First-principles data

tetragonal AlNb2 [I4/mmm, no. 139] by DFT-PBEsol -> calculated band gap Eg 0.00 eV [expt.: AlNb2 (phase not stated): band gap = 0 eV (metallic, no gap)]
tetragonal BiGaPd5 [P4/mmm, no. 123] by DFT-HSE06 -> calculated band gap Eg 0.00 eV
monoclinic Zn2Sr2As3 [C2/m, no. 12] by DFT (LDA) -> calculated band gap Eg 0.00 eV
LaInS2 [R-3m], at 1 GPa by rev-vdW-DF2 -> calculated band gap Eg 1.54 eV
orthorhombic Na2Y2S2TeSe [Amm2, no. 38] by DD-r2SCANH -> calculated band gap Eg 2.48 eV
tetragonal RuCr4(100) [I4/m, no. 87], 9.6-Å-thick slab by HSE12s -> calculated band gap Eg 0.00 eV
lacunar spinel GaNb4S8, external pressure of 2 GPa by WC -> calculated band gap Eg 0.00 eV [expt.: GaNb4S8 (cubic lacunar spinel, F-43m) at ambient pressure: band gap = 0.13 eV (single crystal, 300 K, infrared reflectivity)]
rhombohedral ULiO3 [R3c, no. 161] by DFT-r2SCAN -> calculated band gap Eg 1.29 eV
orthorhombic GaAl3PAsSb2 [Amm2, no. 38] by HISS -> calculated band gap Eg 1.32 eV
orthorhombic Al5P3O3 [Pmm2, no. 25] by DFT-HSE06 -> calculated band gap Eg 1.46 eV
monoclinic potassium hexabromoosmate(IV) (K2OsBr6) [C2/m, no. 12] by DFT-PBEsol -> calculated band gap Eg 0.00 eV
rhombohedral La2C3N6 [R-3c, no. 167] by DFT-HSE06 -> calculated band gap Eg 4.95 eV
monoclinic BiSb3S6 [P2_1/m, no. 11] by DFT-HSE06 -> calculated band gap Eg 1.81 eV
tetragonal NbGeP [P4/nmm, no. 129] by HISS -> calculated band gap Eg 0.00 eV
orthorhombic ordered Si0.5Ge0.5O2 [C222_1, no. 20] by M05-2X -> calculated band gap Eg 9.89 eV
orthorhombic Gd2TeSe2 [Immm, no. 71] by DFT-HSE06 -> calculated band gap Eg 2.11 eV
rhombohedral LaCaAsTe [R3m, no. 160], at the lattice parameters of CaLaAsSe by TASK -> calculated band gap Eg 1.39 eV
Zn3Sb2 [P-421m] by DFT-HSE06 -> calculated band gap Eg 0.00 eV
orthorhombic aluminium monoxide (AlO) [Immm, no. 71], at the lattice parameters of GaO by DFT (LDA) -> calculated band gap Eg 2.36 eV
U2PtSb4 [P-4m2] by DFT-HSE06 -> calculated band gap Eg 0.00 eV
tetragonal gallium monoxide (GaO) [P4_12_12, no. 92] by PBEsol+D3(BJ) -> calculated band gap Eg 3.56 eV
orthorhombic Be3HgS2Se2 [Pmm2, no. 25], ε_biax = +0.8% in the (001) plane by evGW0@r2SCAN -> calculated band gap Eg 2.80 eV
orthorhombic In2BiS4 [Imma, no. 74] by r2SCAN+rVV10 -> calculated band gap Eg 0.00 eV
Zn(NH3)CO3 [Pna21] by DFT-HSE06 -> calculated band gap Eg 5.80 eV